{"formula": "YFe2 (Fd-3m, 24 atoms per cell)", "source": "experimental", "cell volume": "399.2 Å³, or 16.63 Å³ per atom"}
{"formula": "FeS (tetragonal, P4/nmm, Z = 2, natural mineral, metal-rich M1.05S with some Ni and Co)", "source": "experimental", "cell volume": "68 Å³, or 17.00 Å³ per atom"}
{"formula": "NiAs (B8_1, P63/mmc, 4 atoms per cell)", "source": "experimental", "cell volume": "57.21 Å³, or 14.30 Å³ per atom"}
{"formula": "RhCr3 (β A15, Pm-3n, 8 atoms per cell, long-range order parameter 0.83, X-ray diffractometry)", "source": "experimental", "cell volume": "102.1 Å³, or 12.76 Å³ per atom"}
{"formula": "CeN (NaCl type, Fm-3m, 8 atoms per cell)", "source": "experimental", "cell volume": "125.8 Å³, or 15.72 Å³ per atom"}
{"formula": "Ni3Ti (DO24, P63/mmc, Z = 4)", "source": "experimental", "cell volume": "186.9 Å³, or 11.68 Å³ per atom"}
{"formula": "NaTaF6 (Fm-3m, 32 atoms per cell, powder X-ray diffraction)", "source": "experimental", "cell volume": "567.7 Å³, or 17.74 Å³ per atom"}
{"formula": "YbZn2 (Imma, 12 atoms per cell, diffraction)", "source": "experimental", "cell volume": "253.5 Å³, or 21.13 Å³ per atom"}